Simulation summary

Q: What does r2SCAN0 give for CsErS₂ (space group No. 166) (-1.2% isotropic strain within the (0001) plane)?
A: The calculated band gap is 3.78 eV.

Q: What does r2SCAN give for CeAc₂UN₄ (space group No. 10)?
A: The calculated band gap is 0.00 eV.

Task: estimate the r2SCAN result for SrMg3Ga2 (space group P6/mmm).
Answer: calculated band gap 0.00 eV

Task: estimate the r2SCAN result for B₆As (boron subarsenide) (space group No. 166).
Answer: calculated band gap 2.88 eV
When it is measured, the band gap is 3.47 eV (0 K, photoluminescence at 8-294 K).